Experimental results

| formula | cell volume, experimental |
|---|---|
| Ho (hcp, P63/mmc, 2 atoms per cell, 293 K) | 61.94 Å³, or 30.97 Å³ per atom |
| K3P4H5O14 (C2/c, Z = 4, diffraction) | 1317 Å³, or 12.66 Å³ per atom |
| LiMn2O4 (spinel, Fd-3m, 56 atoms per cell, powder, XRD) | 557.1 Å³, or 9.95 Å³ per atom |
| Na3Pt4Ge4 (I-43m, 22 atoms per cell) | 441.4 Å³, or 20.06 Å³ per atom |
| Hf2SnC (P63/mmc, Z = 2) | 137.3 Å³, or 17.17 Å³ per atom |
| CsZn4As3 (P4/mmm, Z = 1, 200 K, diffraction) | 184.6 Å³, or 23.08 Å³ per atom |
| NaZr2ZnF11 (C2/m, Z = 2, 293 K, diffraction) | 418.7 Å³, or 13.96 Å³ per atom |
| Ca5FePb3 (P63/mcm, Z = 2) | 531.3 Å³, or 29.51 Å³ per atom |
| CdPtF6 (R-3, hexagonal axes, 24 atoms per cell, diffraction) | 331.7 Å³, or 13.82 Å³ per atom |
| Lu5Ge3 (hexagonal, P63/mcm, Z = 2) | 362.8 Å³, or 22.68 Å³ per atom |
| LuAlB4 (Pbam, 24 atoms per cell, diffraction) | 235.1 Å³, or 9.80 Å³ per atom |
| TmSnAu (F-43m, 12 atoms per cell, diffraction) | 286.3 Å³, or 23.86 Å³ per atom |
| Na2Te4O9 (Pccn, 120 atoms per cell, 298 K, diffraction) | 1857 Å³, or 15.48 Å³ per atom |
| Hg2C2N2O (Pnma, 28 atoms per cell, diffraction) | 516.5 Å³, or 18.45 Å³ per atom |
| Ni11As8 (tetragonal, P41212, Z = 4) | 1024 Å³, or 13.47 Å³ per atom |
| Gd6FeBi2 (P-62m, Z = 1, 270 K, diffraction) | 256 Å³, or 28.45 Å³ per atom |
| Na2MgInF7 (Pnma, 44 atoms per cell, diffraction) | 578.9 Å³, or 13.16 Å³ per atom |
| PrInO3 (Pnma, Z = 4, powder XRD) | 272.1 Å³, or 13.60 Å³ per atom |
| Na2CaSiO4 (isometric, P213, Z = 4) | 423.2 Å³, or 13.23 Å³ per atom |
| Cr2GeC (Cr2AlC type, P63/mmc, Z = 2) | 92.04 Å³, or 11.51 Å³ per atom |
| Si3N4 (α, P31c, Z = 4, single crystal) | 293.1 Å³, or 10.47 Å³ per atom |
| CaFeO3 (Pnma, 20 atoms per cell, 293 K, synchrotron X-ray diffraction) | 216.6 Å³, or 10.83 Å³ per atom |
| Pt (cubic, Fm-3m, 4 atoms per cell, 300 K) | 60.37 Å³, or 15.09 Å³ per atom |
| La2SeF4 (R-3m, hexagonal axes, 21 atoms per cell) | 352.1 Å³, or 16.77 Å³ per atom |